As1 P1 Sr1 (space group Pna2₁, No. 33); mBEEF; hole conductivity effective mass (directional harmonic mean) 1.489 m₀
Ag1 Br4 Na2 Rb1 (space group Cmcm, No. 63); r²SCAN+rVV10; average net Bader charge per Rb atom 0.84 e; average net Bader charge per Na atom 0.88 e; average net Bader charge per Ag atom 0.41 e; average net Bader charge per Br atom -0.75 e
SrV3O7 (space group Pmmn); PBEsol+U; wavenumber of the most intense infrared band 548 1/cm; integrated molar absorption coefficient of the strongest IR band 2225 km/mol; sum of IR intensities 7091 km/mol; wavenumber of the highest-lying longitudinal polar phonon 1048 1/cm
Rb1 S2 Sb1 (space group P1̄, No. 2), point defect Cr_Sb, 2i site at (0.28, 0.99, 0.59), under the growth conditions most favorable for the defect; r²SCAN+rVV10 with HSE06 band edges (remark: further charges may be stable); midgap formation energy 1.16 eV
CsLiB2C14 (space group Pmmm); DFT-r2SCAN (remark: with most of the surface rearranged); Wulff-averaged surface energy 0.67 J m-2; Wulff area fraction of the main facet family 77 %; flatness of the Wulff construction 5.79; elongation of the crystal's equilibrium form 1.17; sphericity of the Wulff shape 0.54; E_form (5 nm NP) -0.009 eV per atom
TcMn3Po4 (space group Pban); r²SCAN+rVV10; maximum local magnetic moment 4.18 μ_B; μ_0M_s 0.00 T
ZnInGaTeSe3 (space group P1); r²SCAN+rVV10; F_vib including zero-point energy at 50 K 25 meV per atom; F_vib including zero-point energy at 100 K 20 meV per atom; F_vib including zero-point energy at 200 K -4 meV per atom; F_vib including zero-point energy at 298 K -39 meV per atom; F_vib including zero-point energy at 600 K -190 meV per atom; F_vib including zero-point energy at 1000 K -450 meV per atom
europium polonide (EuPo) (space group Fm3̄m, No. 225); DFT-HSE06; cell volume per atom 38.5 Å3/atom; vs measured: volume = 37.93 Å³/atom (diffraction)
Au2 F8 Mg1 (space group C2/m, No. 12), -4.5% (001) biaxial strain; HSE06+D3(BJ) (remark: without LO-TO splitting); highest optical phonon frequency at Γ 692 1/cm
antifluorite sodium oxide, electrons as charge carriers; r²SCAN + spin-orbit coupling; maximum PF/τ at room temperature 2.5 ×10¹⁰ W/(m K² s); maximum PF/τ at 600 K 6.9 ×10¹⁰ W/(m K² s); maximum PF/τ at 900 K 13 ×10¹⁰ W/(m K² s)
Ag1 Pu1 Rb1 S2 Se1 (space group P2₁/m, No. 11); r²SCAN+rVV10; net magnetization 0.67 μB per atom
Li4 O6 Pd1 Zr1 (space group C2, No. 5); DFT-HSE06; theoretical lowest direct bandgap 3.67 eV; theoretical band gap with SOC 3.53 eV
ordered Sr₂CuW₀.₂Mo₀.₈O₆ (space group C2/m, No. 12); DFT-r2SCAN; formation energy per atom -2.42 eV per atom
O4 Sr3 Zn1 (space group Pm3̄m, No. 221); rigid-ion Morse (force field); cell volume per atom 15.6 Å3/atom
Mg2 O1 S1 (space group Pmmn, No. 59), +0.8% (001) biaxial strain; DFT-r2SCAN; lattice parameter a 3.547 Å; b lattice parameter 4.018 Å; c-axis length 7.817 Å; volumetric mass density 2.882 g/cm³; avg. NN distance rNN 2.148 Å; minimum distance from S to its nearest neighbors 2.528 Å
niobium oxytrifluoride (NbOF₃) (space group Cmcm, No. 63), point defect W_Nb; DFT-HSE06 (remark: further charges may be stable); (1+/0) donor level above the valence band 3.72 eV; (1+/0) donor level below the conduction band 0.32 eV
barium magnesium fluoride (BaMgF₄) (space group Cmc2₁, No. 36); DFT-r2SCAN; K/G 1.79; longitudinal wave speed cL 4.84 km/s; transverse sound velocity 2.74 km/s; average sound speed v_avg 3.04 km/s; characteristic Debye temperature Θ 372 K; minimum lattice thermal conductivity 0.97 W m⁻¹ K⁻¹; vs measured: longitudinal speed of sound = 4.807 km/s (orthorhombic, 293 K, Hill average of measured single-crystal constants, ultrasonic pulse), transverse speed of sound = 2.704 km/s (orthorhombic, 293 K, Hill average of measured single-crystal constants, ultrasonic pulse), Debye temperature = 367.4 K (orthorhombic, 293 K, from elastic constants, Hill average of measured single-crystal constants, ultrasonic pulse)
C₁₄H₁₂MnN₆O₆ (space group P2₁/c, No. 14); r²SCAN+rVV10; theoretical band gap 1.35 eV
Au3 Mg4 Pt2 (space group C2/m, No. 12); DFT-r2SCAN; CIELAB lightness L* 85; a* (CIELAB colour) 2; CIELAB b* 8; CIELAB chroma 8
Ca2Ir2In (space group C2/c); DFT-r2SCAN; free-carrier plasma energy without interband screening 2.67 eV; lowest principal unscreened plasma frequency 2.15 eV; first (lowest) plasmon energy 11.45 eV; αs (opaque sample) 51 %; visible light transmittance of a 10 nm film 28 %; width of the photon-energy range with hyperbolic dispersion 0.00 eV
Br6 Mg1 Rb1 Sc1 (space group P3̄1c, No. 163); r²SCAN+rVV10; gravimetric heat capacity at constant volume (298 K) 0.340 J g⁻¹ K⁻¹
R3c BiFeO3(11-20) on P63/m Si3N4(10-10); r²SCAN+rVV10; shortest distance across the interface 1.63 Å
Bi4 S2 Sb2 Se4 Te3 (space group P1̄, No. 2); DFT-r2SCAN (remark: doubtful: it includes the strain energy of another functional's geometry); formation energy per atom -0.28 eV per atom
Br14 Fe1 Zr6 (space group Cmce, No. 64); r²SCAN+rVV10; bandgap pressure coefficient αP -20.0 meV/GPa; theoretical band gap volume deformation potential 0.48 eV; theoretical V(∂Eg^dir/∂V) 0.39 eV; bulk modulus B 24.0 GPa
C₁₆H₁₄O₆Zn (space group P2₁, No. 4); r²SCAN+rVV10; mdh* 8.5 m₀; NV (300 K) 6.2e+20 per cm³; ΔE(VB1–VB2) 0.00 eV
Ag1 Ca2 Se4 Y1 (space group P2/m, No. 10); r²SCAN+rVV10; formation energy per atom -1.83 eV per atom
graftonite ferrous phosphate; r²SCAN+U; net magnetization 0.00 μB per atom
ordered Sb₂Se₂.₂₅S₀.₇₅ (space group P1̄, No. 2), point defect V_S, 2i site at (0.18, 0.94, 0.12), under the growth conditions most favorable for the defect; r²SCAN+rVV10 with HSE06 band edges (remark: further charges may be stable); midgap formation energy 0.92 eV
Ba8IrAu2Zn (space group P2/m); DFT-r2SCAN; principal component of the electric field gradient at the zinc site -1.47 ×10²¹ V/m²; unsigned quadrupole coupling constant (QCC) of Zn 4.35 MHz; frequency of the uppermost Zn NQR line 1.21 MHz
V2O2(CN2) (space group P-3m1), at 300 K; DFT-r2SCAN; 50% thermal conductivity accumulation frequency 137 1/cm; 90% thermal conductivity accumulation frequency 279 1/cm
Ta5V (space group Cmcm); DFT-r2SCAN; electronic density of states at the Fermi level N(EF) 0.49 per eV per atom
Cu5 Ni1 S4 (space group Pmmn, No. 59); DFT-r2SCAN; net magnetization 0.00 μB per atom